Simulation summary

When Cs4Cd3Te7 (Cm) is calculated with r²SCAN+rVV10, the bulk modulus is 16 GPa.

We ran r2SCAN on the Y-Ni-Ir compound Y$_2$NiIr (P2$_1$/m) and found that its resistivity–mean free path product along the worst axis is 28.8 ×10⁻¹⁶ Ω m².

In experiments on HfRh3 (Pm-3m), the volume is 14.96 Å³/atom (diffraction). When Cu3Au-type HfRh$_3$ is calculated with r²SCANh, the atomic volume is 15 A^3/atom.

We ran r2SCAN on BiCu$_6$O$_8$Br (Fm-3m) and found that its formation energy from the elements is -0.9 eV atom⁻¹.

Experimentally, Nb2SnO6 (C2/c) has a band gap of 2.4 eV. When niobium tin oxide (Nb$_2$SnO$_6$) (C2/c) is calculated with GW (G0W0@HSE06), the theoretical bandgap is 3.4 eV.

We ran r²SCAN+rVV10 on C7H6AgClO3 (C2/c) and found that its theoretical bandgap is 3.0 eV.

When the Mg-Ag-Ga compound Mg$_2$AgGa$_3$ (Pmm2) is calculated with r2SCAN, the PDOS(E$_F$) of silver 4d orbitals per eV per atom of Ag is 0.054, the PDOS(E$_F$) of gallium 4s orbitals per eV per atom of Ga is 0.095 and the PDOS(E$_F$) of gallium 4p orbitals per eV per atom of Ga is 0.37.

When LaYCN2O2 (P3m1) (at 10 GPa) is calculated with PBEsol, the lowest optical-branch frequency at the BZ center (negative for an imaginary mode) is 101.3 1/cm.